DFT results

We ran r2SCAN on AgThNTe (P4/nmm, #129) and found that its shear modulus μ is 41 GPa and its Young's modulus is 103 GPa.

When Cs3Sc8Th3S16 (R-3m, #166) is calculated with PBEsol, the shear modulus μ is 34 GPa and the Young's modulus is 85 GPa.

When AgGaCr4S8 (F-43m) is calculated with r2SCAN, the shear modulus μ is 37 GPa and the Young's modulus is 99 GPa.

We ran r2SCAN on orthorhombic VIr and found that its shear modulus μ is 132 GPa and its Young's modulus is 342 GPa.

When C3H8CaNO7P (P21) is calculated with r²SCAN+rVV10, the shear modulus μ is 22.1 GPa, the Young's modulus is 55.5 GPa, the Poisson's ratio ν is 0.25, the mass per unit volume is 2.12 g cm⁻³, the bulk modulus under hydrostatic loading is 36.3 GPa and the universal anisotropic index is 0.88.

When Co2As2O7 (P21/c) is calculated with r²SCAN+U, the shear modulus μ is 43 GPa and the Young's modulus is 114 GPa.

We ran r2SCAN on Mg4Au3Bi (R-3m, #166) and found that its shear modulus μ is 19.6 GPa, its Young's modulus is 53.4 GPa, its Poisson's ratio ν is 0.36, its mass per unit volume is 9.26 g cm⁻³, its bulk modulus under hydrostatic loading is 62.1 GPa and its universal anisotropic index is 2.9.

We ran r²SCAN+rVV10 on Cs4ZnSb2 (R-3m) and found that its shear modulus μ is 5 GPa and its Young's modulus is 12 GPa.

When Sr2PtZn3 (Cm, #8) is calculated with r2SCAN, the shear modulus μ is 14 GPa and the Young's modulus is 38 GPa.

We ran r2SCAN on MoMnSi (Pnma, #62) and found that its shear modulus μ is 106 GPa and its Young's modulus is 266 GPa.

When MgIr2Ge (P4/mmm, #123) is calculated with r2SCAN, the shear modulus μ is 77.4 GPa, the Young's modulus is 207 GPa, the Poisson's ratio ν is 0.34, the mass per unit volume is 14.1 g cm⁻³, the bulk modulus under hydrostatic loading is 209 GPa and the universal anisotropic index is 1.7.

We ran r²SCAN+rVV10 on NiN2O2F4 (P-1, #2) and found that its shear modulus μ is 18 GPa and its Young's modulus is 44 GPa.

We ran r2SCAN on HfZrGeC (P-6m2) and found that its shear modulus μ is 98.7 GPa, its Young's modulus is 245 GPa, its Poisson's ratio ν is 0.24, its mass per unit volume is 9.08 g cm⁻³, its bulk modulus under hydrostatic loading is 159 GPa and its universal anisotropic index is 0.07.

When C12H22Co5O14 (P-1) is calculated with r²SCAN+rVV10, the shear modulus μ is 13.0 GPa, the Young's modulus is 34.1 GPa, the Poisson's ratio ν is 0.31, the mass per unit volume is 2.44 g cm⁻³, the bulk modulus under hydrostatic loading is 8.0 GPa and the universal anisotropic index is 47.

We ran r²SCAN+rVV10 on AgCu3S8 (R-3, #148) and found that its shear modulus μ is 34 GPa and its Young's modulus is 91 GPa.

When Pd13Si2 (P-1, #2) is calculated with r2SCAN, the shear modulus μ is 36.5 GPa, the Young's modulus is 102 GPa, the Poisson's ratio ν is 0.40, the mass per unit volume is 10.8 g cm⁻³, the bulk modulus under hydrostatic loading is 158 GPa and the universal anisotropic index is 2.4.

We ran r2SCAN on Mn13Si2 (P-1, #2) and found that its shear modulus μ is 62 GPa.

When Nb4ZnSi (P4/mcc) is calculated with r2SCAN, the shear modulus μ is 107 GPa and the Young's modulus is 269 GPa.

When V3O7 (C2/c, #15) is calculated with r²SCAN+rVV10, the shear modulus μ is 81 GPa and the Young's modulus is 206 GPa.

We ran r²SCAN+rVV10 on Y4PtTe2S (P2/m, #10) and found that its shear modulus μ is 37.5 GPa, its Young's modulus is 95.4 GPa, its Poisson's ratio ν is 0.27, its mass per unit volume is 6.66 g cm⁻³, its bulk modulus under hydrostatic loading is 69.5 GPa and its universal anisotropic index is 0.84.

When Na4GeSe4·14H2O (C2, #5) is calculated with r²SCAN+rVV10, the shear modulus μ is 8.8 GPa, the Young's modulus is 23.4 GPa, the Poisson's ratio ν is 0.33, the mass per unit volume is 2.29 g cm⁻³, the bulk modulus under hydrostatic loading is 22.8 GPa and the universal anisotropic index is 0.13. When Na4GeSe4(H2O)14 (monoclinic) is measured, the density is 2.173 g/cm³ (calculated from X-ray cell).

When Cu3ScTe3 (R-3, #148) is calculated with r2SCAN, the shear modulus μ is 23.3 GPa, the Young's modulus is 60.8 GPa, the Poisson's ratio ν is 0.30, the mass per unit volume is 6.50 g cm⁻³, the bulk modulus under hydrostatic loading is 51.5 GPa and the universal anisotropic index is 0.82.

We ran r2SCAN on Sc6O5 (C2/m, #12) and found that its shear modulus μ is 84 GPa and its Young's modulus is 216 GPa.

When CaYZn2Al2 (P-3m1, #164) is calculated with r2SCAN, the shear modulus μ is 44.8 GPa, the Young's modulus is 106 GPa, the Poisson's ratio ν is 0.19, the mass per unit volume is 4.04 g cm⁻³, the bulk modulus under hydrostatic loading is 53.8 GPa and the universal anisotropic index is 0.77.

We ran r²SCAN+rVV10 on Ba2SnSe3F2 (Pnma, #62) and found that its shear modulus μ is 23.3 GPa, its Young's modulus is 59.4 GPa, its Poisson's ratio ν is 0.27, its mass per unit volume is 5.48 g cm⁻³, its bulk modulus under hydrostatic loading is 43.2 GPa and its universal anisotropic index is 0.23.

When CaGa2Se2S2 (Cccm, #66) is calculated with r2SCAN, the shear modulus μ is 16.6 GPa, the Young's modulus is 43.7 GPa, the Poisson's ratio ν is 0.31, the mass per unit volume is 3.98 g cm⁻³, the bulk modulus under hydrostatic loading is 37.5 GPa and the universal anisotropic index is 6.2.

We ran r2SCAN on MnIn31P32 (P-43m, #215) and found that its shear modulus μ is 29 GPa and its Young's modulus is 77 GPa.

We ran r2SCAN on perovskite SrIrO3 and found that its shear modulus μ is 63.7 GPa, its Young's modulus is 172 GPa, its Poisson's ratio ν is 0.35, its mass per unit volume is 8.85 g cm⁻³, its bulk modulus under hydrostatic loading is 189 GPa and its universal anisotropic index is 0.61. In experiments on SrIrO3 (Pnma), the bulk modulus is 187.1 GPa.

We ran r2SCAN on BaN4 (Pnma, #62) and found that its shear modulus μ is 13 GPa and its Young's modulus is 34 GPa.

When CrRhF6 (P312, #149) is calculated with r²SCAN+U, the shear modulus μ is 52 GPa and the Young's modulus is 133 GPa.

We ran r2SCAN on Hf2TiTaN (P4/mmm, #123) and found that its shear modulus μ is 100 GPa, its Young's modulus is 254 GPa, its Poisson's ratio ν is 0.26, its mass per unit volume is 12.1 g cm⁻³, its bulk modulus under hydrostatic loading is 179 GPa and its universal anisotropic index is 0.24.

When Ru3Al2Ge4 (Cmcm) is calculated with r2SCAN, the shear modulus μ is 78 GPa and the Young's modulus is 204 GPa.